Calculated properties

r²SCAN+rVV10 gives hexagonal B$_2$IrPrRh$_2$ in P6/mmm, hexagonal (remark: 4f moments left out) a total magnetic moment per atom of 0.00 μ_B/atom.
r2SCAN meta-GGA gives cubic Co$_3$Rh in Pm-3m, cubic a highest magnetic moment on any atom of 2.12 μ_B, a μ$_{0M}$ of 1.69 T, an absolute value of the spin polarization at E$_F$ of 61 % and an energy advantage of parallel spin alignment over the best alternative arrangement of 199 meV per magnetic atom.
r²SCAN+D3 predicts that α-NaOH in Cmcm has a ρ of 2.19 g/cm3 and an energy above the lowest-energy combination of other phases of 14 meV/atom. Measurements on it find a density of 2.03 g/cm³.
LDA against the same mixture predicts that Zr2NiAl3 in P63/mmc (compare: mixture) has a LDA energy relative to the mixture of competing phases of 13 meV/atom.
r2SCAN meta-GGA gives monoclinic LuNi$_2$Sn$_2$ in P2$_1$/m, monoclinic a ρ of 9.42 g/cm3, an energy above the lowest-energy combination of other phases of 73 meV/atom, a cohesive energy of the solid of 4.44 eV per atom and an electronic DOS g(E$_F$) of 0.47 per eV per atom.
DFT (PBEsol) gives orthorhombic O$_8$Si$_3$Sn in Immm, orthorhombic an electron band mass of 0.34 m0.
r²SCAN+rVV10 with independent particles and HSE06's gap, where absorption reaches 1 per μm predicts that rhombohedral Cl$_2$ILi in R-3m, rhombohedral (remark: by direct transitions alone, 1.13 eV above the indirect gap) has a threshold energy hν for an absorption coefficient of 1 per micron of 2.85 eV.
r²SCAN+rVV10 gives CsIO2F2 in Pca21 a calculated energy band gap of 4.09 eV. Experimentally, CsIO2F2 (Pca21) has a band gap of 4.5 eV (powder).
r2SCAN meta-GGA predicts that Ca2PdH5 in I4mm has a ρ of 3.58 g/cm3, a cohesive energy of the solid of 3.06 eV per atom and an electronic DOS g(E$_F$) of 0.089 per eV per atom.
r²SCAN+rVV10 predicts that orthorhombic BrClIn$_2$ in Amm2, orthorhombic has a ρ of 4.81 g/cm3, an energy above the lowest-energy combination of other phases of 11 meV/atom and a cohesive energy of the solid of 2.87 eV per atom.
isotropic Eliashberg theory in r²SCAN predicts that 1H-CaAlSi in P-6m2 has a r2SCAN superconducting transition temperature from isotropic Eliashberg theory of 5.2 K. When it is measured, the superconducting temperature is 6.5 K (by susceptibility, resistivity and heat capacity, on a single crystal).
r2SCAN meta-GGA predicts that orthorhombic Al$_2$Na$_2$S$_3$Se in Fmm2, orthorhombic has a ρ of 2.74 g/cm3, an energy above the lowest-energy combination of other phases of 43 meV/atom and a cohesive energy of the solid of 3.92 eV per atom.